Calculated properties

DFT-r2SCAN gives ScSi(010)/Si(001) interface with Ge substituted for Si (1.69×10¹⁴ per cm²) (remark: an idealized interface; this method failed its lab check) a site energy when replacing silicon in the interior of ScSi, with the main interface site taken as zero of 0.08 eV.
DFT-PBEsol gives In3Al2P4Sb [R3m] (+3% biaxial strain in the (0001) plane) a lowest optical phonon frequency at Γ (imaginary shown as negative) of 30.62 cm^-1.
r²SCAN+rVV10 gives GdAtCl2 [C2/m] a hole effective mass at 3 degrees from the crystallographic c direction of 2.8 m0, a hole effective mass at 3 degrees from the direction perpendicular to the bc plane of 7.9 m0 and a hole eff. mass (b direction) of 33 m0.
r²SCAN+rVV10 predicts that NaSbTe2 [C2/c] has a shear elastic modulus of 13 GPa and a Young's modulus of 31 GPa.
DFT-PBEsol gives Mg7FeO8 [P4/mmm] a net spin moment of 0.25 μB/atom.
DFT-r2SCAN gives Sc4SbN3 [P63/mmc] a Sc c-axis RMS displacement at 298 K of 0.060 angstrom, an rms displacement of Sc perpendicular to c at 298 K of 0.060 angstrom, a Sb c-axis RMS displacement at 298 K of 0.061 angstrom, an rms displacement of Sb perpendicular to c at 298 K of 0.078 angstrom, a N c-axis RMS displacement at 298 K of 0.067 angstrom and an rms displacement of N perpendicular to c at 298 K of 0.064 angstrom.
DFT-r2SCAN predicts that Nb2Pt3S8 [Pbam] has a centre of the most intense infrared absorption band of 325 cm^-1, an integrated molar absorption coefficient of the strongest IR band of 553 km/mol, a sum of infrared (IR) band intensities of 1395 km/mol and a highest LO frequency of the IR-active modes of 405 cm^-1.
DFT-r2SCAN gives Cu2Ni3Sn2 [C2/m] (+1.5% biaxial strain in the (001) plane) an atomic volume of 15.9 A^3/atom.
DFT-r2SCAN predicts that Gd2B5 [P21/c] has an atomic volume of 12.8 A^3/atom. Experiment gives it a volume of 12.79 Å³/atom (diffraction).
r²SCAN+rVV10 predicts that bcc Li (100) on B2 TiRe (100) has a work of separation (WoS) of 2.73 J/m², a minimum atom–atom distance between film and substrate of 2.63 angstrom and a CPD of -1.65 eV.
DFT-r2SCAN gives NaCl-type MgC a density ρ of 2.43 g cm⁻³, a cohesive energy E_c of 3.39 eV/atom and a total DOS at the Fermi energy of 0.395 per eV per atom.
r²SCAN+rVV10 with HSE06 band edges predicts that a calcium antisite on the zinc site (CaZn) in CaZn2Sb2 [P-3m1] (in the growth that favours it most) has a formation energy for E_F in the middle of the band gap of 1.08 eV.